DFT results

Cs3Mn2H9 (space group P63/mmc) by r2SCAN → volume 19.6 A^3/atom
Tl2HgPtBr6 (space group Fm-3m) by r2SCAN+rVV10 → volume 30.7 A^3/atom
Ni2WO5 (space group P-1) by r2SCAN+U → volume 10.5 A^3/atom
LaZn3As3 (space group Pnma) by r2SCAN+rVV10 → volume 21.1 A^3/atom [observed: volume = 21.41 Å³/atom (296 K, diffraction)]
Ti3MnGa2C2 (space group P3m1) by r2SCAN → volume 13.0 A^3/atom
Mn2PtPdNi2 (space group P4/mmm), external pressure of 6 GPa by r2SCAN → volume 13.0 A^3/atom
Cs2Zn2AsP (space group P-6m2), 1:1 superlattice by PET-OMAD-S (machine-learned potential) → volume 28.6 A^3/atom
La2MnIr2 (space group Immm) by r2SCAN → volume 22.2 A^3/atom
MnB (manganese monoboride) (space group Cmcm) by LDA → volume 7.8 A^3/atom [observed: MnB (Pnma): volume = 8.58 Å³/atom (diffraction)]
Zr3IrN (space group Cmcm) by r2SCAN → volume 16.9 A^3/atom
W2IrPt (space group P4/mmm) by SOGGA → volume 14.8 A^3/atom
NaAg2BiI6 (space group R3) by r2SCAN+rVV10 → volume 35.6 A^3/atom